Cu$_2$Se (No. 96) | DFT-HSE06 | volume: 17.0 Å³/atom [experimental value: Cu2Se (F-43m): volume 16.60 Å³/atom (diffraction)]
MgTi$_2$O$_2$ (No. 166) | DFT-r2SCAN | volume: 11.0 Å³/atom
CrVF$_4$ (No. 12) | r2SCAN+U | volume: 12.7 Å³/atom
Tl$_3$TaSe$_4$ (No. 217) | DFT-HSE06 | volume: 32.2 Å³/atom
B2 CsBr | DFT-PBE | volume: 42.2 Å³/atom
PdGaO2 (R-3m) | r2SCANh | volume: 11.2 Å³/atom
Mo$_3$Ag (No. 221) | DFT-r2SCAN | volume: 15.7 Å³/atom
cubic perovskite CsHgF$_3$, at p = 2.5 GPa | DFT-PBEsol | volume: 18.4 Å³/atom [experimental value: CsHgF3 (Pm-3m) at ambient pressure: volume 19.09 Å³/atom (diffraction)]
KLi6TaO6 (R-3m) | DFT-r2SCAN | volume: 9.9 Å³/atom
Li$_6$CoF$_8$ (No. 225) | r2SCAN+U | volume: 9.1 Å³/atom
rucklidgeite (PbBi$_2$Te$_4$) (No. 166) | r2SCAN+rVV10 | volume: 34.6 Å³/atom
MgGaAlSe$_4$ (No. 82) | DFT-PBEsol | volume: 25.0 Å³/atom
Ta2TiC3 (Immm) | DFT (LDA) | volume: 10.4 Å³/atom
ScBe12 (I4/mmm) | DFT-r2SCAN | volume: 9.0 Å³/atom
Cs$_3$Tl$_2$In (No. 139) | DFT-PBE | volume: 52.3 Å³/atom
quadruple perovskite CeCu₃Mn₄O₁₂ | DFT-r2SCAN | volume: 9.7 Å³/atom
CuSn$_4$ (No. 68) | PET-MAD-S 1.6 (machine-learned potential) (remark: doubtful) | volume: 24.9 Å³/atom
VMnRu$_2$ (No. 225) | DFT-PBE | volume: 13.5 Å³/atom
TaNiSi$_2$ (No. 63) | DFT-PBE | volume: 13.9 Å³/atom
Y$_3$H$_2$ (No. 194) | r2SCAN+rVV10 | volume: 20.5 Å³/atom
BaHf$_2$NbN$_5$ (No. 71) | DFT-r2SCAN | volume: 13.5 Å³/atom
SnNCl (No. 59) | rev-vdW-DF2 | volume: 19.7 Å³/atom
CaLa$_3$ON$_3$ (No. 217) | r2SCAN+rVV10 | volume: 17.4 Å³/atom
NaNCSe (No. 160) | WC | volume: 21.7 Å³/atom